Calculated properties

| Crystal | Space group | Case | lab value | Functional | Volume [Å³/atom] |
|---|---|---|---|---|---|
| Li3Co3Cr2O8 | F222 | - | - | r²SCAN+U | 8.9 |
| HfPdGa5 | P4/mmm | - | - | DFT-r2SCAN | 17.1 |
| AlSb | F-43m | -1.5% uniaxial strain along [001] | unstrained AlSb (F-43m): volume = 28.86 Å³/atom (diffraction) | DFT-PBE | 30.2 |
| Cs2NaSbCl6 double perovskite | Fm-3m | - | - | DFT-r2SCAN | 31.1 |
| CaF2-type nickel disilicide | - | - | volume = 13.17 Å³/atom (diffraction) | DFT-PBEsol | 13.0 |
| SrCa3 | Pm-3m | - | - | DFT-PBE | 45.2 |
| γ-copper monoiodide | F-43m | - | volume = 27.74 Å³/atom (diffraction) | GFN1-xTB (tight binding) | 29.7 |
| BaLi | Pm-3m | - | - | DFT-PBEsol | 40.5 |
| ScNbTc4 | F-43m | - | - | DFT-r2SCAN | 16.3 |
| MgHfFe4 | F-43m | - | - | DFT-r2SCAN | 14.2 |
| Ac2NiMnO6 | R-3 | - | - | PBE+U | 12.6 |
| InAlP2 | P3m1 | -4.5% biaxial strain in the (0001) plane | - | DFT-PBE | 21.9 |
| Pd | Fm-3m | +1.5% biaxial strain in the (001) plane | unstrained Pd (Fm-3m): volume = 14.71 Å³/atom (diffraction) | PET-MAD-S 1.6 (machine-learned potential) | 15.0 |
| Hf4Rh7Ga6 | Im-3m | - | - | DFT-r2SCAN | 15.8 |
| ScNi | Pm-3m | - | volume = 15.94 Å³/atom (diffraction) | DFT-PBEsol | 15.2 |
| LiNi3H4 | Pm-3m | - | - | DFT-PBE | 6.4 |
| BaSi2B2O8 | P-3 | - | BaSi2B2O8 (Pnma): volume = 11.57 Å³/atom (diffraction) | DFT-r2SCAN | 12.2 |
| Cu2NiO3 | C2/c | - | - | DFT-r2SCAN | 9.6 |
| BaMgSe2 | R-3m | at 6 GPa | - | DFT-PBEsol | 24.7 |
| BaSr2F6 | P-3m1 | - | - | DFT-HSE06 | 17.5 |
| hcp yttrium | - | - | volume = 33.18 Å³/atom (diffraction) | DFT-PBEsol | 31.3 |
| calcium carbodiimide | R-3m | +1.5% biaxial strain in the (0001) plane | unstrained CaCN2 (R-3m): volume = 14.54 Å³/atom (diffraction) | DFT-PBEsol | 14.6 |
| SnSi5 | I-4m2 | -3% biaxial strain in the (001) plane | - | PET-MAD-S 1.6 (machine-learned potential) | 21.6 |
| corundum-type gallium sesquioxide | - | - | Ga2O3 (C2/m): volume = 10.44 Å³/atom (273 K, diffraction) | GFN1-xTB (tight binding) | 10.4 |
| Ta9W2B8 | Immm | - | - | DFT-PBE | 12.2 |
| ThHg3 | P63/mmc | - | volume = 23.94 Å³/atom (diffraction) | DFT-r2SCAN | 24.9 |
| LiC | Immm | -0.8% biaxial strain in the (001) plane | unstrained LiC (Immm): volume = 11.99 Å³/atom (diffraction) | WC | 11.3 |
| Hf2ZnGa | I4/mmm | - | - | DFT-PBE | 18.2 |
| Sr2GaAlSi2 | Pmm2 | - | - | DFT-r2SCAN | 24.4 |
| ThPSe | P4/nmm | - | - | MACE-MPA-0 (machine-learned potential) | 23.1 |
| Ga(H2PO2)3 | R-3 | - | - | DFT-r2SCAN | 10.8 |
| GaAlN2 | R-3m | - | - | PET-MAD-S 1.6 (machine-learned potential) | 8.8 |